DFT results

Task: estimate the r2SCAN meta-GGA result for Ba2GaSi (space group Amm2).
Answer: reflectivity at 450 nm 44 %, reflectivity at 550 nm 41 %, reflectivity at 633 nm 39 % and reflectivity at 650 nm 40 %

Task: estimate the r²SCAN+U result for 2H delafossite AgCoO2.
Answer: relative change in cell parameter a (%) for a relative volume change of 1% 0.39 and percentage change in lattice constant c for a volume change of 1% 0.23

Q: What does r²SCAN with hybrid band edges give for a-Mg0.9La0.1O0.64N0.27 on top of 4H-SiC (remark: a learned potential made the glass)?
A: The ΔEv (barrier for holes) is 1.252 eV.

Task: estimate the r²SCAN+rVV10 result for CH4Co2O7P2 (space group C2/c).
Answer: C46 1.8 GPa

Q: What does r²SCAN+rVV10 give for CdI2 (space group P3m1)?
A: The calculated smallest direct band-gap energy Eg,dir is 2.81 eV and the calculated band-gap energy (incl. SOC) is 2.35 eV.
As measured, CdI2 (P63mc) has a smallest direct gap of 3.8 eV (at an unstated temperature, by optical reflectivity, on a single crystal). As measured, CdI2 (hexagonal) has a band gap of 3.47 eV.

Task: estimate the PET-OMAD-S (machine-learned potential) result for In2AlN2P (space group P3m1).
Answer: E_form -0.24 eV per atom

Q: What does r2SCAN meta-GGA give for Ba14SrPd (space group Amm2)?
A: The cell volume per atom is 61.6 Å³/atom.

Q: What does r²SCAN+rVV10 give for SrYBi2 (space group R-3m)?
A: The Vzz(Bi) is -7.05 ×10²¹ V/m², the asymmetry parameter of the electric field gradient at Bi is 0.00, the absolute value of eQV_zz/h at the bismuth nucleus is 72.0 MHz and the highest nuclear quadrupole resonance frequency of bismuth is 12.0 MHz.

Q: What does r2SCAN meta-GGA give for Ta6IrSb (space group Pm-3)?
A: The total DOS at the Fermi energy calculated with SOC is 0.33 per eV per atom.

Task: estimate the r2SCAN meta-GGA result for CsCu2F5 (space group P21/c).
Answer: calculated energy band gap 1.29 eV

Task: estimate the r²SCAN+U result for Sr3V(BO3)3 (space group R-3) (at 600 K).
Answer: κ_lat 1.5 W/(m·K), isotopically pure lattice thermal conductivity 1.5 W/(m·K), κph with boundary scattering for 100 nm grains 1.4 W/(m·K), lattice thermal diffusivity 0.48 mm²/s, CV 3.04 MJ/(m³ K) and mode-heat-capacity-weighted average anharmonic linewidth as a percentage of frequency 5.3

Task: estimate the r2SCAN meta-GGA result for Al substituting for Hg in CdHgSTe (space group I212121) (1 in 8).
Answer: calculated widest DOS gap near the Fermi level EF 0.290 eV and calculated HOMO-LUMO energy gap ΔEHL 0.000 eV